Within r²SCAN+rVV10, Sb8Te9 in R-3m is found to have a mean atomic volume of 33 Å³/atom. Measurements on it find a volume of 31.85 Å³/atom (293 K, diffraction).
Within r²SCAN+rVV10 with HSE06 band edges, Ag on Zn's site in AgZn2InTe4 in I-42m is found to have an acceptor ionization energy (0/-) of 0.05 eV and a (0/-) CTL below the CBM of 1.48 eV.
Within r²SCAN+D3(BJ), 1T-NbSe2 in P-3m1 (+1.8% shear strain between [11-20] and [0001]) is found to have a D(E) averaged from about 0.2 eV below to about 0.2 eV above EF of 0.599 states/eV per atom, an average Fermi velocity of 4.555 10⁵ m/s, an energy relative to the unstrained structure of 0.452 meV atom⁻¹ and a shear stress of 0.315 GPa.
Within r²SCAN+rVV10, Ni(IO3)2·4H2O in P21/c is found to have a C44 of 17.7 GPa, a C55 of 15.3 GPa, a C66 of 23.6 GPa, a C15 of -0.2 GPa, a C25 of -2.7 GPa and a C35 of -5.4 GPa.
Within r2SCAN, Sc₂NiIr in No. 123 is found to have a free-carrier plasma energy without interband screening of 5.60 eV, a minimum Drude plasma frequency over polarization directions of 4.92 eV, an energy of the lowest plasmon mode of 13.31 eV, a negative of the ratio of the real to the imaginary part of the permittivity at 633 nm of 0.39, an αs (opaque sample) of 42 % and a visible light transmittance of a 10 nm film of 47 %.
Ce(BH₄)₃ in No. 226 was studied in r2SCAN, where its mean atomic volume equals 12 Å³/atom.
Within r2SCAN, BaGa3Ge in I4mm is found to have a Fermi-level density of states of 0.20 per eV per atom.
BiSbO₃ in No. 148 was studied in r²SCAN+rVV10, where its electron band mass equals 0.99 m0.
Co₂AgCu in No. 99 was studied in EAM (force field), where its elastic stiffness constant C44 equals 67.36 GPa, its Poisson's ratio from the Hill-averaged bulk and shear moduli equals 0.351, its polycrystalline longitudinal sound velocity equals 4.602 km/s, its transverse elastic wave velocity in the polycrystal equals 2.204 km/s and its Debye temperature from elastic constants equals 313.0 K.
Within r²SCAN+rVV10, a TiN (100)/LuNiSb (100) stack, lattice match 4 is found to have a shortest film–substrate distance of 1.87 Å and an interfacial dipole of -0.886 eV.
Sr2CoNbO6 in Fm-3m (at 300 K) was studied in r²SCAN+U, where its median free path of the heat carriers equals 7.6 nm, its thermal-conductivity-weighted median phonon group velocity equals 3.7 km/s and its κ-weighted median phonon relaxation time equals 2.1 ps.
Within r2SCAN, BaCaMo₂N₂ in No. 115 is found to have a basal-plane ρe-ph at 300 K of 17.92 μΩ·cm, an electron-phonon coupling constant λ of 0.282 and an electron mean free path λ (300 K) of 9.709 nm.